Simulation summary

According to VASP (PBEsol with hybrid band edges), the 3C polytype of SiC containing 10^19.5 Al dopant atoms/cm³ after growth at 2100 °C in a 10^−1 bar hydrogen ambient with anion share 0.9 (remark: hydrogen from H2 or its compound with the anion, whichever gives it the lower chemical potential) has a common logarithm of the number of holes per cubic centimeter of 19.50, an acceptor ionization energy of 0.0839 eV, a log₁₀(solubility/cm⁻³) of 20.11 and a chemical-potential supersaturation of -0.489 eV.
According to PBE+D3(BJ), the (10-11) surface of ilmenite NaSbO3 [R-3] (13.5 Å film) has a calculated energy band gap of 1.7 eV. Experiment gives bulk NaSbO3 (ilmenite, R-3) a band gap of 3.6 eV.
At the PBE level, Ag1 As2 La1 Zn1 [P3m1] (sheared by +3.6% between the [11̄00] and [0001] axes) shows a calculated minimum vertical band gap of 0.323 eV.
At the PBE0@PBE level, SrC2-II [C2/c] (-1% uniaxial strain along [001]) shows a calculated energy band gap of 4.3 eV.
At the G0W0 with the Bethe-Salpeter equation (from r²SCAN) level, Ba2 O8 Si2 Zr1 [P4bm] shows a calculated G0W0+BSE optical gap of 6.11 eV, a lowest G₀W₀-BSE excitation energy at Q = 0 of 6.14 eV and a calculated Eb of the optical-gap exciton of 0.98 eV.
At the PBE level, rock-salt ScN shows a K0 of 200 GPa. In the lab, ScN (Fm-3m) shows a bulk modulus of 221 GPa (powder, synchrotron XRD in a diamond anvil cell to 53.9 GPa).
At the PBEsol level, Te2 Tl1 Y1 [R3̄m] shows a calculated minimum vertical band gap of 1.109 eV.
According to r2SCAN, Sc2MnFe2Co [C2/m] has an E_AFM − EFM at the same geometry of 65.6 meV per magnetic atom, a Δ(E_AFM − EFM) per +1% volumetric strain of 0.76 meV per magnetic atom, a relative volume excess of the ferromagnetic state over the antiparallel spin state of 0.78 % and a ratio of local moment magnitudes in the ferromagnetic state to those in the antiferromagnetic state of 1.12.